DFT results

At the r2SCAN meta-GGA level, L12 Fe₃Al shows a volume per atom of 12.1 Å³/atom. According to r2SCAN meta-GGA, TiRhIn (P6̄2m, hexagonal) has a volume per atom of 16.9 Å³/atom. At the r2SCAN meta-GGA level, PtAg₂Zn₃ (Cmmm, orthorhombic) shows a volume per atom of 15.1 Å³/atom. According to r2SCAN meta-GGA, Ca₄Ni (Pm3̄m, cubic) has a volume per atom of 34.7 Å³/atom. At the r2SCAN meta-GGA level, ZnCdS2 (P4/mmm) (3 + 3 superlattice) shows a volume per atom of 18.4 Å³/atom. According to PET-OMat-S (machine-learned potential), chalcopyrite AgAlSe₂ (uniaxial [110] strain of +0.8%) has a volume per atom of 25.3 Å³/atom. In the lab, unstrained AgAlSe2 (I-42d) shows a volume of 23.83 Å³/atom (diffraction). According to r²SCAN+rVV10, C₂₂H₂₀N₂O₈ (P1̄, triclinic) has a volume per atom of 9.0 Å³/atom. At the r2SCAN meta-GGA level, RbK(O2)3 (C2/m) shows a volume per atom of 17.9 Å³/atom. According to AM05, HgIrLi₂ (I4/mmm, tetragonal) has a volume per atom of 14.5 Å³/atom. At the r²SCAN+rVV10 level, Zr₂Br₃Cl₃ (P6̄2m, hexagonal) shows a volume per atom of 28.9 Å³/atom. According to r2SCAN meta-GGA, CuIn₃Si₂ (Pbcm, orthorhombic) has a volume per atom of 21.9 Å³/atom. According to HSE06 hybrid DFT, tetragonal SrTiO3 (I4/mcm) (+0.75% biaxial strain in the (110) plane) has a volume per atom of 12.0 Å³/atom. As measured, unstrained SrTiO3 (I4/mcm) has a volume of 11.84 Å³/atom (diffraction). According to r2SCAN meta-GGA, Sr₄MgFe₂O₆S₂ (P4̄m2, tetragonal) has a volume per atom of 16.1 Å³/atom. At the GAM level, PbCd₄Te₅ (Imm2, orthorhombic) shows a volume per atom of 41.0 Å³/atom. According to r²SCAN+D3(BJ), C₂Cl₂FNS (P2₁2₁2₁, orthorhombic) (+3.6% biaxial strain parallel to (001)) has a volume per atom of 20.5 Å³/atom. In the lab, unstrained C2Cl2FNS (P212121) shows a volume of 20.56 Å³/atom (193 K, diffraction). At the r2SCAN meta-GGA level, α-Bi₂Mo₃O₁₂ shows a volume per atom of 14.1 Å³/atom. In experiments on it, the volume is 13.99 Å³/atom (diffraction).